Within HSE, sodium arsenide (NaAs) (space group P21/c, monoclinic) is found to have a calculated band gap of 1.19 eV. Within HSE, AgV(SO4)2 (space group C2/m) is found to have a calculated band gap of 2.79 eV. Within an optimally tuned hybrid with spin-orbit coupling, lithium tungsten nitride (Li3W2N5) (space group I41, tetragonal) is found to have a calculated band gap of 3.27 eV. indium aluminum arsenide (InAl5As6) (space group P3m1, trigonal) was studied in TPSSh, where its calculated band gap equals 1.73 eV. chromium tungsten nitride (CrWN2) (space group Pmm2, orthorhombic) was studied in revTPSS, where its calculated band gap equals 0.00 eV. Li2CeSbS4 (space group Imma, orthorhombic) was studied in HSE, where its calculated band gap equals 2.09 eV. ordered Sr0.5Ca0.5O2 (space group C2/m, monoclinic) was studied in evGW0@PBEsol, where its calculated band gap equals 5.42 eV. InSb3Se3Te3 (space group Pm, monoclinic) was studied in PBE0, where its calculated band gap equals 1.08 eV. Na2Mn2TiS6 (space group C2/m) was studied in HSE, where its calculated band gap equals 1.33 eV. Within r²SCAN, intermetallic ScRhAu2(100) surface (space group I4/mmm, tetragonal) (7.8 Å film) is found to have a calculated band gap of 0.00 eV. thallium chromium rhodium oxide (TlCr2RhO8) (space group P-3m1, trigonal) was studied in HSE, where its calculated band gap equals 2.41 eV. BaAuGa2 (space group Cmcm) was studied in r2SCAN+SOC, where its calculated band gap equals 0.00 eV. Within HSE, C10H8CdCl4N2 (space group P21/c) is found to have a calculated band gap of 4.69 eV. Within HSE, ordered Sc1.5Al0.5N (space group P63/mmc, hexagonal) is found to have a calculated band gap of 0.00 eV. intermetallic TiRuCoCu (space group Pmmm, orthorhombic) was studied in PBEsol+SOC, where its calculated band gap equals 0.00 eV. β-RbCrCl3 (space group C2/m, monoclinic) was studied in HSE, where its calculated band gap equals 2.99 eV. Within PBEsol0, indium gallium aluminum nitride (InGa2Al2N5) (space group Imm2, orthorhombic) is found to have a calculated band gap of 3.81 eV. Within HSE, K2HgSe2 (space group I4/mmm) is found to have a calculated band gap of 2.49 eV. InGa2AsSb2(010) surface (space group Cm, monoclinic) (8.6 Å film) was studied in HSEsol, where its calculated band gap equals 1.34 eV. inverse spinel Fe2TiO4 (space group Imma, orthorhombic) was studied in RPBE, where its calculated band gap equals 0.00 eV. Experiment gives Fe2TiO4 (Fd-3m) a band gap of 2.12 eV. lanthanum protactinium selenide (LaPaSe4) (space group R-3m, rhombohedral) was studied in r2SCANh, where its calculated band gap equals 2.15 eV. C17H20N2 (space group P21, monoclinic) was studied in HSE, where its calculated band gap equals 3.49 eV. Within GGA-PBEsol, RuGe (space group R-3m) is found to have a calculated band gap of 0.00 eV. Experiment gives RuGe (B20 cubic, P213) a band gap of 0.15 eV (ceramic, electrical resistivity). Within DD-RSH-CAM, lanthanum gallium oxide (LaGaO3) (space group Pm-3m, cubic) is found to have a calculated band gap of 5.55 eV. When LaGaO3 (orthorhombic perovskite, Pnma) is measured, the band gap is 4.4 eV. CsRb5Au2Br4 (space group C2/m) was studied in DSH+SOC, where its calculated band gap equals 4.76 eV. Within HSE06@PBE, the (001) surface of MgInBr3 (space group Pnma) (22.7 Å film) is found to have a calculated band gap of 2.64 eV. Within HSE, sodium titanium tungsten oxide (Na2TiWO6) (space group P4mm, tetragonal) is found to have a calculated band gap of 2.95 eV. Within evGW0@PBEsol, yttrium gold sulfide (YAuS2) (space group C2/m, monoclinic) (on the lattice of YAuSe2) is found to have a calculated band gap of 3.19 eV. Within HSE, a random substitutional alloy of InSb0.511P0.489 (space group F-43m, cubic) is found to have a calculated band gap of 0.58 eV. sodium europium fluoride (Na3EuF6) (space group R-3, rhombohedral) was studied in HSE, where its calculated band gap equals 5.23 eV. Within HSEsol, strontium zirconium aluminum oxide (Sr3ZrAl2O9) (space group P-3m1, trigonal) is found to have a calculated band gap of 0.00 eV. magnesium vanadium fluoride (MgVF6) (space group P-1, triclinic) was studied in GW (G0W0 from r2SCAN), where its calculated band gap equals 4.06 eV.